| Crystal | Space group | Case | Theory | Remark | Result | measured |
|---|---|---|---|---|---|---|
| Sc3CoAl5 | Amm2 | neutral Co interstitial, 36-atom cell, from the pure elements | MS-B86bl | doubtful: it includes the strain energy of another functional's geometry | E_form 0.73 eV | - |
| orthorhombic In2O3 (indium(III) oxide) | Pbca | - | r2SCAN meta-GGA | without LO-TO splitting | top zone-centre optical mode 617 cm⁻¹ | In2O3 (cubic bixbyite, Ia-3): highest zone-centre phonon = 628 cm⁻¹ (powder, 300 K, Raman scattering) |
| YBi3O4Se2 | Amm2 | - | DFT (PBEsol) | without LO-TO splitting | top zone-centre optical mode 520 cm⁻¹ | - |
| Sc12Ni5Bi | Immm | - | r2SCAN meta-GGA | - | ρ 4.82 g/cc; E_compound − E_competing phases -11 meV per atom; E_coh 4.49 eV per atom; electronic density of states at the Fermi level N(EF) 0.81 per eV per atom | - |
| monoclinic Li4(O2)9 | P21/c | - | r2SCAN meta-GGA | may be too low, without LO-TO splitting | max. phonon frequency 1566 cm⁻¹ | - |
| amorphous WO3 | - | interstitial O, mean over sites | HSE06 hybrid DFT | this method failed its lab check; a learned potential made the glass | charge-state transition level (1+/0) referenced to the VBM 2.06 eV; charge-state transition level (1+/0) under the CBM 1.70 eV; charge-state transition level (1−/2−) referenced to the VBM 1.48 eV; charge-state transition level (1−/2−) under the CBM 2.28 eV; charge-state transition level (1+/1−) referenced to the VBM 2.35 eV; charge-state transition level (1+/1−) under the CBM 1.42 eV | - |
| cubic TiRe | Pm-3m | - | r2SCAN meta-GGA | - | shear elastic modulus 79 GPa; Young's modulus 214 GPa | - |
| rhombohedral ordered HgSe0.5Te0.5 | R3m | +3% equibiaxial strain in (11-20) | r2SCAN meta-GGA | - | strain energy Es 12.10 meV per atom; mean in-plane stress (negative in compression) 1.996 GPa | - |